Calculated properties

PbHfO2F2 in R3m was studied in SevenNet-l3i5 (machine-learned potential), where its elastic stiffness coefficient c44 equals 44.88 GPa, its Poisson's ratio (Hill) equals 0.326, its longitudinal sound speed in the polycrystalline material equals 4.110 km/s, its polycrystalline transverse sound velocity equals 2.089 km/s and its Debye temperature (elastic) equals 287.6 K. Within DFT-PBEsol, Heusler Pd2ScSn in Fm-3m is found to have an elastic stiffness coefficient c44 of 67.90 GPa and a Poisson's ratio (Hill) of 0.385. Within DFT (LDA), AgMgPdSn in F-43m is found to have an elastic stiffness coefficient c44 of 58.26 GPa and a Poisson's ratio (Hill) of 0.389. Within SevenNet-0 (machine-learned potential), C3Nb2W2 in I4/mmm is found to have an elastic stiffness coefficient c44 of 48.83 GPa, a Poisson's ratio (Hill) of 0.390, a longitudinal sound speed in the polycrystalline material of 6.108 km/s, a polycrystalline transverse sound velocity of 2.598 km/s and a Debye temperature (elastic) of 378.8 K. Within PET-OMAD-S (machine-learned potential), C2TaTi in P4/mmm is found to have an elastic stiffness coefficient c44 of 130.6 GPa, a Poisson's ratio (Hill) of 0.239, a longitudinal sound speed in the polycrystalline material of 7.043 km/s, a polycrystalline transverse sound velocity of 4.125 km/s and a Debye temperature (elastic) of 623.0 K. Within PET-MAD-S 1.6 (machine-learned potential), InN2Sc in P4/mmm is found to have an elastic stiffness coefficient c44 of 134.3 GPa, a Poisson's ratio (Hill) of 0.236, a longitudinal sound speed in the polycrystalline material of 7.462 km/s, a polycrystalline transverse sound velocity of 4.387 km/s and a Debye temperature (elastic) of 632.7 K. Within DFT (LDA), gallium phosphide is found to have an elastic stiffness coefficient c44 of 71.46 GPa, a Poisson's ratio (Hill) of 0.243, a theoretical Vickers hardness (Hv, empirical model) of 8.485 GPa, a longitudinal sound speed in the polycrystalline material of 6.233 km/s, a polycrystalline transverse sound velocity of 3.632 km/s and a Debye temperature (elastic) of 444.7 K. In the lab, it shows a C44 of 70.47 GPa (zincblende, single crystal, 300 K, n-type, 1-8e16 cm-3), a Poisson's ratio of 0.31 (single crystal), a Knoop hardness of 9.5 GPa, a longitudinal speed of sound of 6.33 km/s, a transverse speed of sound of 3.75 km/s and a Debye temperature of 445 K (zincblende). Within PET-MAD-S 1.6 (machine-learned potential), MoNb2 in P-3m1 is found to have an elastic stiffness coefficient c44 of 47.81 GPa, a Poisson's ratio (Hill) of 0.371, a longitudinal sound speed in the polycrystalline material of 4.556 km/s, a polycrystalline transverse sound velocity of 2.063 km/s and a Debye temperature (elastic) of 267.8 K.